DFT results

[rSCAN] RuMo [R-3m]: computed Eg = 0.00 eV; vs experimental value: Mo0.5Ru0.5 (alloy): band gap = 0 eV (a metal, no gap)
[DD-r²SCANH with spin-orbit coupling] (BrCl)2(BrF3) [P1]: computed Eg = 4.18 eV
[HSE] ordered Pb3I1.5Br5.5 [C2/m, no. 12]: computed Eg = 2.46 eV
[r²SCAN] tantalum dihydride [Fm-3m, no. 225]: computed Eg = 0.00 eV
[GGA-PBE] Li2Nd2CS2 [R-3m] (remark: 4f levels left out): computed Eg = 0.38 eV
[HSE] Na2ZnGeSe4 [Pc, no. 7]: computed Eg = 2.65 eV
[GW (G0W0@PBE)] cubic indium(III) phosphide [F-43m, no. 216]: computed Eg = 1.19 eV; vs experimental value: band gap = 1.34 eV (zinc blende, 300 K)
[r²SCAN] ThTi2N4 [C2/c, no. 15]: computed Eg = 1.54 eV
[mBJ] xenotime YPO4 [I41/amd]: computed Eg = 7.54 eV; vs experimental value: optical gap = 8.55 eV (powder, 7 K, exciton peak in VUV luminescence excitation spectrum)
[DD-r²SCANH] trisodium hexafluoroaluminate [Fm-3m, no. 225]: computed Eg = 12.89 eV
[GGA-PBE] ordered Na0.75Li0.25Cl [Pm-3m, no. 221]: computed Eg = 5.16 eV
[HSE] ordered K1.5Li0.5S [R32, no. 155]: computed Eg = 3.40 eV
[rSCAN] rocksalt sodium bromide [Fm-3m, no. 225]: computed Eg = 4.92 eV; vs experimental value: band gap = 7.7 eV (single crystal)
[r²SCAN] NbMoSi4 [P4/mmm, no. 123]: computed Eg = 0.00 eV
[HSE] CaBi2TiO6 [R3, no. 146]: computed Eg = 4.20 eV
[HSE] Cs4(N3)3Br [P4_2/mmc, no. 131]: computed Eg = 5.16 eV